Computed values

1. Mn2Fe4CdGe (R-3m): DFT (PBE) cell length a 4.138 angstrom, c 20.54 angstrom, crystallographic density D_x 8.478 g/cc, average nearest-neighbour interatomic distance 2.461 angstrom
2. anti-CdI2-type ditantalum carbide, at 3 GPa: DFT (PBEsol) cell length a 3.086 angstrom, c 4.905 angstrom, crystallographic density D_x 15.35 g/cc, average nearest-neighbour interatomic distance 2.173 angstrom, minimum distance from C to its nearest neighbors 2.173 angstrom, longest C bond length in the first coordination shell 2.173 angstrom; vs experiment: Ta2C (P-3m1) at ambient pressure: a = 3.097, c = 4.94 Å, density 15.1 g/cm³ (298 K)
3. Hf2Ta3NbC6 (Pm): r2SCAN meta-GGA cell length a 5.540 angstrom, unit-cell parameter b 3.197 angstrom, c 7.821 angstrom, crystallographic density D_x 12.76 g/cc, average nearest-neighbour interatomic distance 2.245 angstrom, angle β between the conventional lattice vectors a and c 90.01 deg
4. ZnTe (F-43m), at 1.5 GPa: DFT (PBEsol) cell length a 6.013 angstrom, crystallographic density D_x 5.895 g/cc, average nearest-neighbour interatomic distance 2.604 angstrom, minimum distance from Zn to its nearest neighbors 2.604 angstrom, longest Zn bond length in the first coordination shell 2.604 angstrom, (V − V_0)/V_0 -2.703 %; vs experiment: ZnTe (F-43m) at ambient pressure: density 5.636 g/cm³ (300 K); ZnTe (zincblende, F-43m) at ambient pressure: a = 6.101 Å (298 K)
5. rocksalt scandium monoarsenide: DFT (PBEsol) cell length a 5.416 angstrom, crystallographic density D_x 5.011 g/cc, average nearest-neighbour interatomic distance 2.708 angstrom; vs experiment: a = 5.487 Å (NaCl type)
6. MgCNi3 (Pm-3m), at 6 GPa: DFT (PBEsol) cell length a 3.736 angstrom, crystallographic density D_x 6.766 g/cc, average nearest-neighbour interatomic distance 2.023 angstrom, minimum distance from Mg to its nearest neighbors 2.641 angstrom, longest Mg bond length in the first coordination shell 2.641 angstrom, (V − V_0)/V_0 -2.873 %; vs experiment: MgCNi3 (Pm-3m) at ambient pressure: a = 3.812 Å (powder)
7. delafossite copper(I) aluminate (R-3m), at 8 GPa: DFT (PBEsol) cell length a 2.801 angstrom, c 16.81 angstrom, crystallographic density D_x 5.346 g/cc, average nearest-neighbour interatomic distance 1.848 angstrom, minimum distance from Cu to its nearest neighbors 1.836 angstrom, longest Cu bond length in the first coordination shell 1.836 angstrom; vs experiment: CuAlO2 (delafossite, R-3m) at ambient pressure: a = 2.854, c = 16.926 Å (single crystal, hexagonal setting, single-crystal X-ray diffraction); CuAlO2 (rhombohedral, R-3m) at ambient pressure: density 5.104 g/cm³ (X-ray)
8. matlockite-type BaFCl (P4/nmm), at 1.5 GPa: DFT (PBEsol) cell length a 4.315 angstrom, c 7.122 angstrom, crystallographic density D_x 4.802 g/cc, average nearest-neighbour interatomic distance 2.788 angstrom, minimum distance from Cl to its nearest neighbors 3.132 angstrom, longest Cl bond length in the first coordination shell 3.310 angstrom; vs experiment: BaFCl (P4/nmm) at ambient pressure: a = 4.394 Å; BaFCl (tetragonal, P4/nmm) at ambient pressure: density 4.51 g/cm³ (291 K)
9. ScAlN2 (P-4m2): DFT (PBEsol) cell length a 3.252 angstrom, c 4.644 angstrom, crystallographic density D_x 3.378 g/cc, average nearest-neighbour interatomic distance 1.967 angstrom, minimum distance from Al to its nearest neighbors 1.933 angstrom, longest Al bond length in the first coordination shell 1.933 angstrom
10. beta1-Cu3Al (Fm-3m): DFT (PBEsol) cell length a 5.767 angstrom, crystallographic density D_x 7.536 g/cc, average nearest-neighbour interatomic distance 2.497 angstrom; vs experiment: a = 5.84 Å (β1, unstable phase, about 300 C)
11. wurtzite boron monophosphide (P63mc), at 2 GPa: DFT (PBEsol) cell length a 3.167 angstrom, c 5.255 angstrom, crystallographic density D_x 3.039 g/cc, average nearest-neighbour interatomic distance 1.945 angstrom, minimum distance from P to its nearest neighbors 1.945 angstrom, longest P bond length in the first coordination shell 1.966 angstrom; vs experiment: BP (sphalerite, F-43m) at ambient pressure: density 2.97 g/cm³ (theoretical (X-ray) density)
12. ZrTaC2 (R-3m): DFT (PBEsol) cell length a 3.210 angstrom, c 15.82 angstrom, crystallographic density D_x 10.45 g/cc, average nearest-neighbour interatomic distance 2.254 angstrom
13. antifluorite disodium selenide: DFT (PBEsol) cell length a 6.781 angstrom, crystallographic density D_x 2.662 g/cc, average nearest-neighbour interatomic distance 2.936 angstrom, minimum distance from Na to its nearest neighbors 2.936 angstrom, longest Na bond length in the first coordination shell 2.936 angstrom; vs experiment: a = 6.825 Å (anti-fluorite, 298 K), density 2.62 g/cm³ (298 K)
14. ScGaN2 (P3m1), -3% isotropic strain within the (0001) plane: DFT (PBEsol) cell length a 3.258 angstrom, c 5.393 angstrom, crystallographic density D_x 4.780 g/cc, average nearest-neighbour interatomic distance 1.969 angstrom, minimum distance from Ga to its nearest neighbors 1.943 angstrom, longest Ga bond length in the first coordination shell 1.976 angstrom
15. HfZr2N3 (I4/mmm): DFT (PBEsol) cell length a 3.206 angstrom, c 13.61 angstrom, crystallographic density D_x 9.561 g/cc, average nearest-neighbour interatomic distance 2.247 angstrom
16. layered lithium cobaltate (R-3m): DFT (PBEsol) cell length a 2.815 angstrom, c 13.82 angstrom, crystallographic density D_x 5.143 g/cc, average nearest-neighbour interatomic distance 1.952 angstrom, minimum distance from O to its nearest neighbors 1.908 angstrom, longest O bond length in the first coordination shell 2.083 angstrom; vs experiment: a = 2.816, c = 14.056 Å (alpha-NaFeO2 type), density 5.1 g/cm³ (layered, theoretical density)
17. rocksalt vanadium(II) oxide: DFT (PBEsol) cell length a 4.131 angstrom, crystallographic density D_x 6.308 g/cc, average nearest-neighbour interatomic distance 2.065 angstrom; vs experiment: a = 4.08 Å (NaCl type, 298 K), density 5.76 g/cm³ (cubic, defect NaCl type)
18. V (Im-3m): DFT (PBEsol) cell length a 2.959 angstrom, crystallographic density D_x 6.529 g/cc, average nearest-neighbour interatomic distance 2.563 angstrom, mean interatomic distance between vanadium and its 8 nearest neighbouring atoms 2.563 angstrom; vs experiment: a = 3.024 Å (bcc), density 6.11 g/cm³ (bcc)
19. AlH3 (R-3c), at 4.5 GPa: DFT (PBEsol) cell length a 4.176 angstrom, c 11.56 angstrom, crystallographic density D_x 1.712 g/cc, average nearest-neighbour interatomic distance 1.707 angstrom, minimum distance from Al to its nearest neighbors 1.707 angstrom, longest Al bond length in the first coordination shell 1.707 angstrom; vs experiment: AlH3 (α, R-3c) at ambient pressure: a = 4.449, c = 11.804 Å, density 1.477 g/cm³
20. 4H-Ag (P63/mmc), at 2.5 GPa: DFT (PBEsol) cell length a 2.853 angstrom, c 9.281 angstrom, crystallographic density D_x 10.95 g/cc, average nearest-neighbour interatomic distance 2.846 angstrom, minimum distance from Ag to its nearest neighbors 2.846 angstrom, longest Ag bond length in the first coordination shell 2.853 angstrom; vs experiment: Ag (P63/mmc) at ambient pressure: a = 2.886, c = 10 Å (diffraction); Ag (phase not stated) at ambient pressure: density 10.5 g/cm³ (293 K, cubic)
21. B2NP (P-4m2), -1.5% isotropic strain within the (001) plane: r2SCAN meta-GGA cell length a 2.860 angstrom, c 8.222 angstrom, crystallographic density D_x 3.288 g/cc, average nearest-neighbour interatomic distance 1.737 angstrom, minimum distance from B to its nearest neighbors 1.661 angstrom, longest B bond length in the first coordination shell 1.878 angstrom
22. plattnerite (lead(IV) oxide), at 1.5 GPa: r2SCAN meta-GGA cell length a 4.968 angstrom, c 3.410 angstrom, crystallographic density D_x 9.437 g/cc, average nearest-neighbour interatomic distance 2.158 angstrom, minimum distance from Pb to its nearest neighbors 2.158 angstrom, longest Pb bond length in the first coordination shell 2.178 angstrom; vs experiment: PbO2 (plattnerite, P42/mnm) at ambient pressure: density 9.375 g/cm³ (given as specific gravity); PbO2 (rutile, P42/mnm) at ambient pressure: a = 4.955, c = 3.383 Å (powder, neutron diffraction)
23. tantalum monophosphide (I41md), at 4 GPa: DFT (PBEsol) cell length a 3.294 angstrom, c 11.21 angstrom, crystallographic density D_x 11.58 g/cc, average nearest-neighbour interatomic distance 2.497 angstrom, minimum distance from Ta to its nearest neighbors 2.497 angstrom, longest Ta bond length in the first coordination shell 2.506 angstrom; vs experiment: TaP (I41md) at ambient pressure: density 11.1 g/cm³; TaP (body-centred tetragonal, non-centrosymmetric, I41md) at ambient pressure: a = 3.32, c = 11.34 Å (single crystal, 300 K, x-ray diffraction)
24. gold (Fm-3m), at 8 GPa: DFT (PBEsol) cell length a 4.027 angstrom, crystallographic density D_x 20.04 g/cc, average nearest-neighbour interatomic distance 2.847 angstrom, minimum distance from Au to its nearest neighbors 2.847 angstrom, longest Au bond length in the first coordination shell 2.847 angstrom, (V − V_0)/V_0 -4.004 %; vs experiment: Au (Fm-3m) at ambient pressure: density 19.3 g/cm³ (pure); Au (fcc, Fm-3m) at ambient pressure: a = 4.078 Å